Task: estimate the DFT (r2SCAN) result for RuAl (space group P6_3/mmc) (cell parameters taken from AlCu).
Answer: elastic-constant Debye temperature T_D 537.8 K

Task: estimate the G0W0 with spin-orbit coupling result for Hf2HgSrO6 (space group R32).
Answer: calculated E_g 3.41 eV

Q: What does DFT (r2SCAN) give for RhNiSr2O6 (space group I4/m)?
A: The maximum local magnetic moment is 1.65 Bohr magnetons, the magnetization is 0.00 T and the energy advantage of parallel spin alignment over the best alternative arrangement is -11 meV per magnetic atom.

Task: estimate the DFT-PBE result for Al2InP2As (space group I-4m2).
Answer: hole conductivity effective mass (directional harmonic mean) 0.237 m0

Task: estimate the DFT-PBE result for NbTiB2(100) surface (space group Pmn2_1) (thickness t = 7.7 Å).
Answer: density of states within about 0.2 eV of the Fermi energy 0.598 states/eV per atom

Q: What does PET-OMAD-S (machine-learned potential) give for In2Na2SeS3 (space group Cm)?
A: The bulk modulus is 47 GPa.

Task: estimate the DFT-PBEsol result for Al2CuIr (space group P4/mmm) (cell parameters taken from NiCuAl2).
Answer: lowest optical-branch frequency at the BZ center (negative for an imaginary mode) 142.5 cm⁻¹

Q: What does HSE06@PBE give for rock-salt MgO?
A: The calculated direct band gap is 6.516 eV.
Experimentally, MgO (Fm-3m) has a band gap of 7.6 eV.

Q: What does DFT (r2SCAN) give for Tl2BrCl (space group Fm-3m)?
A: The high-frequency dielectric constant is 5.40.

Q: What does DFT (r2SCAN) give for Rb2Hf2O5 (space group C2/m)?
A: The crystal density is 5.88 g cm⁻³, the signed distance to the hull of all other phases (positive above) is 67 meV/atom and the E_coh per atom is 6.17 eV atom⁻¹.

Task: estimate the r2SCAN+U fit to orders result for FeO (space group P4_2/mmc) (transition: Néel).
Answer: Curie-Weiss temperature from energy mapping -388 K
Experiment gives FeO (Fm-3m) a Curie-Weiss temperature of -570 K (fcc magnetic ion lattice).

Task: estimate the phonons alone in PBEsol, at 300 K result for AlZnYbH (space group P4/nmm).
Answer: electron mean free path λ (300 K) 10.5 nm

Task: estimate the hybrid DFT (HSE06) result for CsErO3H2 (space group Cmc2_1) (remark: 4f levels left out).
Answer: calculated E_g^dir 5.18 eV

Task: estimate the r2SCAN+rVV10 result for CrPb2S2Br2 (space group I4/mmm).
Answer: m_e* 0.33 m0

Task: estimate the PET-OMAD-S (machine-learned potential) result for RuPtAgTi (space group F-43m).
Answer: lowest optical-branch frequency at the BZ center (negative for an imaginary mode) 135.9 cm⁻¹

Q: What does PBE+D3(BJ) give for infinite-layer CuCaO2 (under biaxial strain of +2% in the (100) plane)?
A: The V/N is 12.0 Å3/atom.

Task: estimate the MACE-MPA-0 (machine-learned potential) result for LiAg7 (space group Fm-3m) (remark: without LO-TO splitting).
Answer: ω_max(Γ) 260 cm⁻¹

Q: What does r2SCAN+D4 give for MoZnO4 (space group R-3)?
A: The V/N is 13.6 Å3/atom.
Experiment gives MoZnO4 (P-1) a volume of 14.27 Å³/atom (diffraction).

Task: estimate the r2SCAN+rVV10 result for Cu2K2CsCl7 (space group Cmcm).
Answer: V/N 25.2 Å3/atom

Q: What does hybrid DFT (HSE06) give for ZnAl2O4 spinel (space group Fd-3m)?
A: The calculated E_g^dir is 5.99 eV.

Q: What does hybrid DFT (HSE06) give for CuLi3S2 (space group Ibam)?
A: The calculated E_g is 3.06 eV.

Q: What does DFT (r2SCAN) give for BaBOF3 (space group P2_1/c)?
A: The crystal density is 4.72 g cm⁻³, the signed distance to the hull of all other phases (positive above) is -24 meV/atom and the E_coh per atom is 5.85 eV atom⁻¹.

Task: estimate the DFT (r2SCAN) result for AlBeNaF6 (space group P-31c).
Answer: crystal density 3.04 g cm⁻³, signed distance to the hull of all other phases (positive above) 81 meV/atom and E_coh per atom 5.02 eV atom⁻¹

Q: What does G0W0 with spin-orbit coupling give for orthorhombic BaSi2O5?
A: The calculated E_g is 7.99 eV.